Simulation summary

[r2SCAN with HSE06 band edges] C2 N2 O2 Sr1 (R3c), substitutional sulfur impurity at the nitrogen site, site 18b at 0.02 0.12 0.64, in equilibrium with the phases into which the crystal would decompose: defect formation energy at the valence band maximum (q = 0) = 4.25 eV, defect formation energy at the valence band maximum (q = -1) = 9.17 eV
[r2SCAN with HSE06 band edges] Mg1 O4 Te1 (P2/c), magnesium vacancy (remark: further charges may be stable): unpaired-electron count n_unp at a net charge of -1 = 1, unpaired-electron count n_unp at a net charge of -2 = 0.00
[r²SCAN] Ba2 H6 Mg1 (P-3m1): K0 = 40 GPa
[r2SCAN+U] F6 La1 Np1 (Amm2): minimum La–F interatomic distance = 2.39 Å, minimum Np–F interatomic distance = 2.39 Å
[r²SCAN] Be2 Er2 Ge1 O7 (P-421m), at 600 K: κL ∥ a (within one 100 nm grain) = 2.0 W/(m K), single-grain lattice thermal conductivity κl (b axis, 100 nm grain) = 2.0 W/(m K), lattice thermal conductivity along the c axis within a single 100 nm grain = 1.9 W/(m K)
[HSE] F1 Fe1 O1 (Pmn21): calculated minimum direct band gap = 3.99 eV
[HSE06 + SOC] Bi2 Hf1 Mg1 Pd2 (I-42d), mobile holes (h⁺): highest power factor normalised by the relaxation time at 300 K with a Seebeck coefficient of magnitude no less than 100 microvolts per K = 3.3 ×10¹⁰ W/(m K² s), highest power factor normalised by the relaxation time at 600 K with a Seebeck coefficient of magnitude no less than 100 microvolts per K = 11 ×10¹⁰ W/(m K² s), highest power factor normalised by the relaxation time at 900 K with a Seebeck coefficient of magnitude no less than 100 microvolts per K = 21 ×10¹⁰ W/(m K² s)
[r²SCAN] Sc7Cl12 (R3), (11-20) surface, ending in Cl over Cl and Cl: average surface energy of the two slab faces = 0.19 J/m2, mean tensile surface stress τ (in-plane average) = 0.0 N/m
[r²SCAN] Ag1 In6 Sn1 (P-1), 119Sn Mössbauer effect: Sn isomer shift relative to CaSnO3 or SnO2 = 2.40 mm/s, Mössbauer quadrupole splitting of tin = -1.01 mm/s, Vzz at the Sn nucleus = 12.1 ×10²¹ V/m², EFG asymmetry (Sn) = 0.28
[r²SCAN] Ti6FeCo (Amm2): logarithmic volume derivative of the magnetic moment = 6.42, B = 113 GPa
[r2SCAN+rVV10] 3R-ZnIn2S4: n-type DOS effective mass = 0.17 mₑ, effective conduction band density of states (300 K) = 1.8e+18 cm^-3, energy difference between the first and second conduction bands = 1.41 eV, mh = 0.81 mₑ, valence-band density-of-states effective mass = 2.4 mₑ, VB effective density of states at 300 K = 9.3e+19 cm^-3
[r²SCAN] MnPt6Ag (P4/mmm): formation energy = -0.26 eV atom⁻¹
[r2SCAN-L] Au2 Sn1 Y1 (I4/mmm): density of states N(E) averaged over approximately EF ± 0.2 eV = 0.341 states/eV per atom, mean carrier speed at the Fermi energy = 9.975 10⁵ m/s
[r²SCAN] Mg5 Mn1 S6 (C2/m) (remark: without LO-TO splitting): highest-frequency Γ mode without LO–TO splitting = 345 cm-1
[r²SCAN] Ba1 O3 Ti1 (P63/mmc), (10-11) facet: specific surface energy = 0.98 J/m2
[r2SCAN + SOC] C13H7F4N (Pc): r2SCAN+SOC band gap = 2.43 eV
[r2SCAN+U] Cu2 Mn3 O24 P6 Sn1 (P1): fully spin-polarised energy range at the top of the valence band = 0.96 eV, spin splitting between the conduction band edges = 0.01 eV
[r²SCAN] NdPaC2 (P2/m), (101) surface: specific surface energy = 1.13 J/m2
[r²SCAN] BiAlRhO6 (P-31c): plasma frequency ωp = 1.27 eV, Fermi velocity vF (rms) = 1.64 ×10⁵ m/s, ρ0λ product = 53.2 ×10⁻¹⁶ Ω m², ωp,min = 1.20 eV, maximum plasma frequency = 1.41 eV, figure of merit ρλ along the optimal transport axis = 42.6 ×10⁻¹⁶ Ω m²
[r²SCAN] Mn1 Pd4 Pt1 (Cmmm): 11 component of the elastic stiffness tensor in Voigt notation = 237 GPa, 12 component of the elastic stiffness tensor in Voigt notation = 150 GPa, 13 component of the elastic stiffness tensor in Voigt notation = 160 GPa, 22 component of the elastic stiffness tensor in Voigt notation = 243 GPa, 23 component of the elastic stiffness tensor in Voigt notation = 153 GPa, 33 component of the elastic stiffness tensor in Voigt notation = 238 GPa
[GGA-PBEsol] Cd3Mn3S2Se4 (P-3m1) (remark: not the ground state): lowest zone-center optical phonon frequency (negative if imaginary) = 39.75 cm-1
[r2SCAN + SOC] Rh8Zn5B4 (Cmmm), holes (remark: The undoped crystal's own electrons and holes change the coefficient by 10 μV/K or more up to 10²¹ per cm³ at 300 K, up to 10²¹ at 600 K and up to 10²¹ at 900 K, and the second set's often at heavier doping and lower temperature too. Those values hang on the overlap, and on giving electrons and holes the same relaxation time. r2SCAN can close a real gap): thermoelectric power (TEP) at 300 K with doping of 1e+18 per cubic centimetre = 3 μV K⁻¹, thermoelectric power (TEP) at 300 K with doping of 1e+19 per cubic centimetre = 3 μV K⁻¹, thermoelectric power (TEP) at 300 K with doping of 1e+20 per cubic centimetre = 3 μV K⁻¹, thermoelectric power (TEP) at 300 K with doping of 1e+21 per cubic centimetre = 2 μV K⁻¹
[r²SCAN] Ca1 Ge4 La1 Pd2 (Amm2): 11 component of the elastic stiffness tensor in Voigt notation = 124 GPa, 12 component of the elastic stiffness tensor in Voigt notation = 55.4 GPa, 13 component of the elastic stiffness tensor in Voigt notation = 90.4 GPa, 22 component of the elastic stiffness tensor in Voigt notation = 112 GPa, 23 component of the elastic stiffness tensor in Voigt notation = 65.7 GPa, 33 component of the elastic stiffness tensor in Voigt notation = 138 GPa
[r²SCAN] Al1 Pd6 Se2 (I4mm): ρa(300 K) = 65 μΩ·cm, resistivity parallel to c at 300 K = 150 μΩ·cm
[GGA-PBEsol] Ca3 Ni7 Si2 (R-3m): second-order elastic constant C33 = 214.8 GPa, second-order elastic constant C44 = 53.87 GPa, Voigt-Reuss-Hill Poisson ratio ν_VRH = 0.291, longitudinal acoustic velocity (polycrystalline average) = 5.708 km/s, polycrystalline transverse sound velocity = 3.098 km/s, θD^el = 423.8 K
[r²SCAN] Ni9 W1 Zn2 (P4/mmm): N(EF) = 0.47 per eV per atom
[r2SCAN+D3(BJ)] C10H6O6 (C2/c): lattice parameter a = 12.92 Å, b lattice parameter = 6.675 Å, ρ = 1.711 g/cm^3, average nearest-neighbor distance ⟨dNN⟩ = 1.172 Å, β (conventional cell) = 96.78 deg, longest O–X distance (X = first-shell neighbor) = 1.365 Å; vs measured: a = 13.226, b = 6.747, c = 10.358 Å (296 K, X-ray diffraction, on the paper's own axes)
[r2SCAN with HSE06 band edges] BiMn/a-ZrO2 stack (remark: a learned potential made the glass; doubtful): hole injection barrier = 3.63 eV
[HSE06+D3] Ar (R-3m) (remark: doubtful: two programs disagree under rVV10): volume per atom = 42.3 A^3/atom
[GW (G0W0 from PBEsol)] Cs1 Rb1 Sc2 Te4 (P-6m2): calculated electronic band gap = 2.02 eV
[r2SCAN+rVV10] Nd2 S2 Te1 (P-3m1), at 600 K: cutoff frequency for 50% of the phonon heat transport = 51 cm-1, cutoff frequency for 90% of the phonon heat transport = 103 cm-1
[HSE] α-Li3BO3: calculated minimum direct band gap = 7.27 eV, calculated Eg (with SOC) = 7.27 eV